Within r²SCAN, KLuO2 in R-3m, no. 166 is found to have a density of 6.68 g/cm³, an energy above competing phases of -169 meV/atom and a cohesive energy of 5.70 eV/atom. Within HSE03, Si substituting for As (site 3 of 3) in a sheet of Ge2AsP (16.7% Si) is found to have a computed gap between filled and empty levels of 0.942 eV, a net spin moment of the cell of 1 μB and a largest spin moment on one atom of 0.229 μB. Within GGA-PBEsol, LaAl6 in Pm-3m, no. 221 is found to have a lowest optical phonon at the zone centre (negative if imaginary) of -98.94 cm⁻¹. Within PET-MAD-S 1.6 (machine-learned potential), w-indium nitride is found to have a volume of 15.5 Å³/atom. Measurements on InN (P63mc) find a volume of 15.39 Å³/atom (diffraction). Ruddlesden-Popper Ba3Zr2S7 in I4/mmm, no. 139 was studied in r2SCAN, of the electrons alone, at long wavelengths, where its birefringence equals 0.123 and its refractive index equals 2.661. B1 tantalum carbide was studied in r²SCAN, where its Drude plasma energy (mean over directions) equals 8.440 eV and its resistivity times mean free path, ρλ (mean over directions) equals 7.005 10⁻¹⁶ Ω m². In the lab, TaC (Fm-3m) shows a plasma energy of 7.9 eV (fit to optical phase data). antimony selenoiodide in Pnma, no. 62 (gap: HSE06, wavelength: 589, thickness: 100) was studied in an independent-particle absorption spectrum (PBE+D3, shifted to HSE06's gap), where its computed height of the onset of absorption above the band gap equals 0.09 eV, its spread of the onset of absorption between polarisations equals 0.23 eV, its absorption coefficient at 589 nm equals 2.42 per μm and its limiting solar efficiency of a film 100 nm thick equals 17.3 %. Within GGA-PBE, D022 titanium trialuminide (under 1.5 GPa) is found to have a volume of 15.7 Å³/atom. L12 scandium trialuminide in Pm-3m, no. 221 was studied in revPBE, where its density of states within about 0.2 eV of the Fermi level equals 0.312 states/eV per atom. Within HSE, rubidium auride in Pm-3m, no. 221 is found to have a computed least direct gap of 1.62 eV. Within evGW0 from r2SCAN, half-Heusler TiIrSb is found to have a least direct gap by evGW0 of 2.25 eV. In experiments on it, the smallest direct gap is 2.4 eV (powder, diffuse reflectance). Within HSEsol, CdGaAlS4 in I-4, no. 82 is found to have a net moment of 0.00 μB/atom. K in Im-3m (at 1 GPa) was studied in PET-MAD-S 1.6 (machine-learned potential), where its volume equals 60.8 Å³/atom. When K (Im-3m) at ambient pressure is measured, the volume is 72.23 Å³/atom (78 K, diffraction). Within r2SCAN+rVV10, from the Fermi surface, Cs3Zr4Se8 in R-3m, no. 166 is found to have a mean plasma frequency of 2.96 eV. elpasolite K2LiAlF6 was studied in r2SCAN0, where its computed least direct gap equals 11.76 eV, its density equals 3.20 g/cm³ and its energy above competing phases equals -33 meV/atom. Measurements on K2LiAlF6 (high-temperature form, P3m1) find a density of 2.998 g/cm³ (single crystal, X-ray density, X-ray diffraction). Within HSE, Na4Li11Nb5O20 in Pmn2_1, no. 31 is found to have a net moment of 0.00 μB/atom. Within r2SCAN+rVV10, C20Sb3O2F5 in P1 is found to have a net moment of 0.00 μB/atom. rubidium aluminate in I-42d, no. 122 was studied in GGA-PBE, where its energy of formation equals -2.51 eV/atom. RhI2Cl in C2/m, no. 12 was studied in r2SCAN+rVV10, where its density-of-states mass of the electrons equals 1.75 mₑ, its electron mass in the lightest direction equals 0.73 mₑ, its electron mass in the heaviest direction equals 3.75 mₑ, its electrons' distance to the next band at their edge equals 0.33 eV, its density-of-states mass of the holes equals 3.11 mₑ and its hole mass in the lightest direction equals 1.56 mₑ. Ba9Ni in R3m, no. 160 was studied in r²SCAN, where its density equals 3.62 g/cm³, its cohesive energy equals 2.32 eV/atom and its states at Fermi level equals 0.85 per eV per atom. Within GGA-PBEsol, stishovite (silica) in P4_2/mnm, no. 136 (under 2 GPa) is found to have a volume of 7.8 Å³/atom. Experimentally, SiO2 (P42/mnm) at ambient pressure has a volume of 7.77 Å³/atom (diffraction). TaMo2CN2 in P-6m2, no. 187 was studied in GGA-PBEsol, where its elastic constant C33 equals 858.9 GPa, its elastic constant C44 equals 222.1 GPa, its Drude plasma energy (mean over directions) equals 4.330 eV, its Drude plasma energy (in the basal plane) equals 4.311 eV, its resistivity times mean free path, ρλ (mean over directions) equals 13.09 10⁻¹⁶ Ω m² and its resistivity times mean free path, ρλ (in the basal plane) equals 13.04 10⁻¹⁶ Ω m². BaGeTeO6 in P312, no. 149 (temperature: 300) was studied in Boltzmann equation in PET-MAD (on a structure that the potential relaxed and DFT didn't), where its mean lattice thermal conductivity at 300 K by the Boltzmann equation in a learned potential equals 7.70 W/(m K), its lattice thermal conductivity in its best direction at 300 K by the Boltzmann equation in a learned potential equals 9.30 W/(m K), its lattice thermal conductivity in its worst direction at 300 K by the Boltzmann equation in a learned potential equals 4.50 W/(m K), its ratio of the best direction's lattice thermal conductivity to the worst's at 300 K by the Boltzmann equation in a learned potential equals 2.08, its mean lattice thermal conductivity with one isotope of each element at 300 K by the Boltzmann equation in a learned potential equals 7.80 W/(m K) and its mean width of the phonons, as a share of their frequency, at 300 K by the Boltzmann equation in a learned potential equals 1.2 %. Within GGA-PBE, NbW in Pm-3m, no. 221 is found to have a density of states within about 0.4 eV of the Fermi level of 0.680 states/eV per atom and an energy of mixing from Nb and W in the Im-3m structure of -43.93 meV/atom.